Computed values

| compound | symmetry | system | theory | remark | result | observed |
|---|---|---|---|---|---|---|
| Lu4Zr3O12 | P1 | - | r2SCAN | signs depend on the cell's orientation | linear EO (Pockels) coefficient r53 -0.11 pm/V; linear EO (Pockels) coefficient r31 -0.11 pm/V; linear EO (Pockels) coefficient r23 -0.10 pm/V; linear EO (Pockels) coefficient r41 0.08 pm/V; linear EO (Pockels) coefficient r63 0.06 pm/V; linear EO (Pockels) coefficient r42 0.01 pm/V | - |
| Cd4Hg2STe5 | P3m1 | +1% biaxial strain in the (0001) plane | r2SCAN | - | lattice strain perpendicular to the (0001) planes -0.903 % | - |
| ordered AlP0.75As0.25 | P-4m2 | -0.8% uniaxial strain along [100] | PBEsol | - | volume per atom 21.0 Å3/atom | - |
| MgGeO3 | P21/m | - | rVV10 | without LO-TO splitting | highest-frequency Γ mode without LO–TO splitting 810 cm^-1 | MgGeO3 (R-3): highest zone-centre phonon 719 cm⁻¹ (powder, 293 K, Raman spectroscopy) |
| cubic SrVO3 | Pm-3m | - | HSE06 | - | calculated E_gap 0.22 eV | - |
| RhPdGe2 | Pmc21 | - | r2SCAN | - | ħω_max 33 meV | - |
| YAuSnS3 | Pnma | - | HSE06 | - | calculated E_gap 0.87 eV | - |
| W5Ge3 | I4/mcm | at 300 K | r2SCAN | metallic, and in good metals electrons carry most of the heat; the lattice part leaves out scattering by electrons, so may be too high | phonon thermal conductivity along the a axis 4.1 W/mK; lattice thermal conductivity along the b axis 4.1 W/mK; κ_lat (c axis) 5.2 W/mK | - |
| SrAgScF6 | P-31c | - | r2SCAN | - | electron effective mass 0.66 m_e | - |
| o-hafnium oxide | Pca21 | Al replacing Hf adjacent to Y replacing Hf | HSE06 | the host may rearrange around Al_Hf–Y_Hf(+2); shallow levels aren't counted | most positive stable charge state 2 e | - |
| VFeRhPt | Pmmm | -0.5% uniaxial strain along [001] | PET-OMat-S (machine-learned potential) | - | lowest zone-center optical phonon frequency (negative if imaginary) 97.10 cm^-1 | - |
| LiCl·H2O | Cmcm | N replacing O, in the growth that favours it most | r2SCAN with HSE06 band edges | further charges may be stable | formation energy with the Fermi level at midgap 3.39 eV | - |
| P63/mmc VP(10-10) on P63/mmc LiO(10-12) | - | - | r2SCAN+rVV10 | this method failed a lab check: work of separation | interfacial work of separation 2.82 J/m2 | - |
| SrTa4O11 | P6322 | p-type transport | HSE06 with spin–orbit coupling | - | thermoelectric power at 300 K and a carrier density of 1e+18 cm⁻³ 548 μV K⁻¹; thermoelectric power at 300 K and a carrier density of 1e+19 cm⁻³ 353 μV K⁻¹; thermoelectric power at 300 K and a carrier density of 1e+20 cm⁻³ 184 μV K⁻¹; thermoelectric power at 300 K and a carrier density of 1e+21 cm⁻³ 102 μV K⁻¹ | - |
| CaRhSn | Pnma | - | r2SCAN | - | electric field gradient Vzz at Sn 8.84 ×10²¹ V/m²; ηQ(Sn) 0.79 | - |
| Ni3Zn | C2/m | - | r2SCAN | - | volume per atom 11.0 Å3/atom | - |
| Rb2U(PO4)2 | P-3 | - | HSE06 | - | largest sphere-integrated U moment magnitude 1.70 μB | - |
| Er5Mg24(110) surface | I-43m | outermost layer 2 Mg, subsurface ErMg2 | r2SCAN | - | outward displacement of the outermost Mg atoms relative to the slab centre -0.20 angstrom | - |
| C9H11ClCu2O10 | Cmcm | - | HSE06 | - | largest sphere-integrated Cu moment magnitude 0.78 μB | - |
| cubic GaN(110)/BP(110) interface | - | - | r2SCAN+rVV10 with HSE06 band edges | - | barrier height for holes going from GaN to BP -1.97 eV; barrier height for electrons going from BP to GaN -0.917 eV | - |
| Zr2Co2Al(010) surface | Immm | 13.0 Å film | PBEsol | - | electron work function 4.29 eV | - |
| Ba2FeNbO6 | P-3m1 | - | HSE06 | - | largest sphere-integrated Fe moment magnitude 4.09 μB; largest sphere-integrated O moment magnitude 0.11 μB | - |
| LuNi4Sn | F-43m | - | r2SCAN | - | distance between nearest nickel atoms 2.44 angstrom; closest Lu–Ni contact distance 2.87 angstrom; closest Ni–Sn contact distance 2.87 angstrom | - |
| In2Se3-oct on WSi2N4 | - | - | r2SCAN+rVV10 | - | binding energy per unit area 16.8 meV/Å^2; interfacial distance 3.39 angstrom; interface dipole Δ 0.496 eV | - |